With DFT (r2SCAN), we obtain for Zr8Ti2Sb7 (zirconium titanium antimonide) (space group P312, no. 149) a cell volume per atom of 22 Å³ per atom.
Calculations on the Mn-Co-Sn compound Mn4Co5Sn (space group R-3m, no. 166) with DFT (PBE) yield a density of 8.52 g/cc, an energy relative to the most stable decomposition products of 17 meV/atom, a cohesive energy per atom of 4.41 eV/atom and a Fermi-level density of states of 0.65 per eV per atom.
Calculations on NpFeSi (neptunium iron silicide) (space group Pnma, no. 62) with DFT (r2SCAN) yield a highest magnetic moment on any atom of 3.39 μ_B, a saturation magnetic polarisation Js of 0.00 T and a Fermi-level spin polarization magnitude of 0.0 %.
With DFT (PBE), we obtain for B1 KBr a magnetic moment of 0.0 μB/atom.
Calculations on HoO2H (space group R3m, no. 160) with r²SCAN+rVV10 yield a density of 6.62 g/cc and an energy relative to the most stable decomposition products of 106 meV/atom.
Calculations on LiSiBO4 (space group I-4, no. 82) (gap: G0W0) with the Bethe-Salpeter equation (on r²SCAN's bands, from G0W0's gap) yield a calculated lowest dipole-allowed excitonic transition energy (using the G_0W_0 gap) of 9.52 eV.
Calculations on Ga2SbAs (space group P3m1) (P3m1 order with 50% unlike pairs) with DFT (PBEsol) yield an energy relative to the P3m1 ordering with 25% unlike pairs of 2.724 meV/atom.
Calculations on Rb2Pt3S4 (rubidium platinum sulfide) (space group Fmmm, no. 69) with hybrid DFT (HSE06) yield a calculated Eg^dir of 2.64 eV and a density of 6.29 g/cc.
Calculations on Tb5Al4C6H2 (space group R3m) with DFT (r2SCAN) yield a density of 6.83 g/cc, an energy relative to the most stable decomposition products of 69 meV/atom and a Fermi-level density of states of 0.13 per eV per atom.
Calculations on CaZr2Se4 (calcium zirconium selenide) (space group P2/m, no. 10) with DFT (r2SCAN) yield a width of the transparency window above the lowest plasmon of 0.30 eV, a spectral bandwidth of optical hyperbolicity of 0.87 eV, a CIELAB chroma of 11, a lightness L* of 61, a redness (a*) of -11 and a b* (yellowness/blueness) of 1.
Calculations on CaPd2Si2 (calcium palladium silicide) (space group I4/mmm, no. 139) with DFT (r2SCAN) yield a density of 5.900 g/cc, a mean nearest-neighbour distance of 2.576 Å, a lattice parameter a of 4.195 Å, a c of 9.886 Å and an average Si-site bond length (5 nearest neighbors) of 2.442 Å. When CaPd2Si2 (I4/mmm) is measured, a = 4.22, c = 9.77 Å.
Calculations on a two-dimensional crystal of RuPd4AlI2 (ruthenium palladium aluminum iodide) (space group I4/mmm, no. 139) (1 ML) with PBE+D3(BJ) yield a cleavage energy of 0.5 J/m2.
With DFT (r2SCAN), we obtain for γ-CuI (space group F-43m, no. 216) a cell volume per atom of 27 Å³ per atom. Measurements on it find a volume of 27.74 Å³/atom (diffraction).
With r²SCAN+rVV10, we obtain for half-Heusler ScNiSb (space group F-43m) a shear elastic modulus of 76 GPa and a Young's modulus of 188 GPa.
With DFT (r2SCAN), we obtain for Cs2GeBrCl3 (space group Aem2) a cell volume per atom of 37 Å³ per atom.
With DFT (r2SCAN), we obtain for Li2PdCr2O8 (space group P-1) an oxidation potential vs. Li metal of 4.00 V, a cathodic limit vs. Li of 4.00 V, a first-step Li extraction capacity of 49 mAh/g and a Li capacity of the first reduction step of 57 mAh/g.
With PBEsol, quasi-harmonic to first order, we obtain for Zr3O (zirconium oxide) (space group R-3c, no. 167) an average linear thermal expansion coefficient at 300 K (PBEsol) of 6.7 ppm/°C, a mean linear CTE (300–1000 K, PBEsol) of 7.4 ppm/°C and a mode-averaged Grüneisen parameter at 300 K calculated with the PBEsol functional of 1.31.
Calculations on LuYAl2O6 (space group P4/mmm) (at 1.5 GPa) with HSE06@PBE yield a calculated Eg (direct) of 5.518 eV.
With DFT (PBEsol), we obtain for half-Heusler NiYSb (+2.4% biaxial strain parallel to (001)) a softest optical mode frequency at q = 0 (negative if unstable) of 154.8 1/cm, a lattice thermal conductivity (κxx + κyy + κzz)/3 at 300 K of 7.378 W/m-K, a κ_lat ⊥ c at 300 K of 6.796 W/m-K, a lattice thermal conductivity κL along c at 300 K of 8.544 W/m-K and an average lattice thermal conductivity of the isotopically pure crystal at 300 K of 7.534 W/m-K. Experiment gives unstrained NiYSb (F-43m) a thermal conductivity of 2.3 W/(m K) (300 K, lattice part).
With DFT (r2SCAN), we obtain for Cs2TlSrBr5 (cesium thallium strontium bromide) (space group C2/m, no. 12) a density of 3.68 g/cc, an energy relative to the most stable decomposition products of 40 meV/atom and a cohesive energy per atom of 3.23 eV/atom.
With r²SCAN+D4, we obtain for HAsO2 (space group Pca2_1, no. 29) a magnetic moment of 0.0 μB/atom.
With hybrid DFT (HSE06), we obtain for Ca4TiSn3O12 (calcium titanium tin oxide) (space group R3, no. 146) a calculated Eg^dir of 4.88 eV, a density of 4.82 g/cc and an energy relative to the most stable decomposition products of 24 meV/atom.
Calculations on CaAuBi (space group P63mc) with scattering in proportion to the density of states in r²SCAN with spin-orbit coupling yield a Seebeck coefficient S at 300 K and zero doping for a scattering rate proportional to the density of states of 14 uV/K, a Seebeck coefficient at 300 K and an electron concentration of 10²⁰ cm⁻³ with a scattering rate proportional to the density of states of 46 uV/K and a thermopower at p = 10²⁰ cm⁻³ and T = 300 K with a scattering rate proportional to the density of states of 4 uV/K.
With DFT (r2SCAN), we obtain for BaMgMo2O8 (space group P-3m1) (remark: without LO-TO splitting) a highest-frequency Γ mode without LO–TO splitting of 967 1/cm.
With PBE+D3, we obtain for antifluorite Rb2Se (space group Fm-3m) (at 1 GPa) an electron effective mass of 0.31 mₑ.
With a calculation of effective masses (r²SCAN on HSE06's structure, without spin-orbit coupling), we obtain for CdZnGe2O6 (space group C2/c) a ⟨mh*⟩ of 4.28 mₑ, an electron density-of-states effective mass of 0.29 mₑ, a lightest principal electron mass of 0.27 mₑ, an electron effective mass in the heaviest direction of 0.31 mₑ, an interband spacing to the next-higher band at the electron band edge of 3.33 eV and a hole DOS mass of 7.13 mₑ.
With the Bethe-Salpeter equation (on r²SCAN's bands, from G0W0's gap), we obtain for Na2Ti3O7 (sodium titanium oxide) (space group P2_1/m, no. 11) (gap: G0W0) a calculated lowest dipole-allowed excitonic transition energy (using the G_0W_0 gap) of 4.44 eV.
With hybrid DFT (HSE06), we obtain for ScAsO4 (space group P4/nbm) a calculated band gap of 5.0 eV.
Calculations on W3O12B2 (space group P31m, no. 157) with DFT (r2SCAN) yield a cell volume per atom of 14 Å³ per atom.
Calculations on GaCr4S8 (gallium chromium sulfide) (space group F-43m, no. 216) with DFT (r2SCAN) yield a magnetic moment of 0.8 μB/atom.
Calculations on B2 AlRh (space group Pm-3m, no. 221) with DFT (PBEsol) yield a Poisson's ratio (Voigt–Reuss–Hill average) of 0.289, a longitudinal sound speed in the polycrystalline material of 6.548 km/s, a transverse acoustic velocity vT in polycrystalline form of 3.568 km/s and a Debye temperature from elastic constants of 502.1 K.
Calculations on MoTaC2 (molybdenum tantalum carbide) (space group P-3m1, no. 164) with DFT (r2SCAN) (remark: without LO-TO splitting) yield a highest-frequency Γ mode without LO–TO splitting of 647 1/cm.